DFT results

trigonal F1 Lu1 O1 (No. 164) (treated as non-magnetic) was studied in HSE06+D3, where its V/N equals 12.5 Å^3/atom.

Within r2SCANh, Ag3Al2Te4I (I-4m2) is found to have a V/N of 31.5 Å^3/atom.

Within DFT (r2SCAN), LiIr2Al (Fm-3m) is found to have a V/N of 12.7 Å^3/atom.

Within PET-OMat-S (machine-learned potential), altaite (PbTe) is found to have a V/N of 35.5 Å^3/atom. In the lab, PbTe (Fm-3m) shows a volume of 33.90 Å³/atom (diffraction).

Within DFT (r2SCAN), HT-LiCoO2 is found to have a V/N of 7.9 Å^3/atom. Experimentally, it has a volume of 8.06 Å³/atom (diffraction).

Within DFT (r2SCAN), YbH2 (P-62m) is found to have a V/N of 10.9 Å^3/atom. Measurements on YbH2 (Fm-3m) find a volume of 12.08 Å³/atom (diffraction).

cubic Ca3 Mg1 S4 (No. 221) was studied in DFT (PBE), where its V/N equals 22.2 Å^3/atom.

monoclinic Au1 Bi1 Br2 I2 (No. 12) was studied in DFT (r2SCAN), where its V/N equals 39.3 Å^3/atom.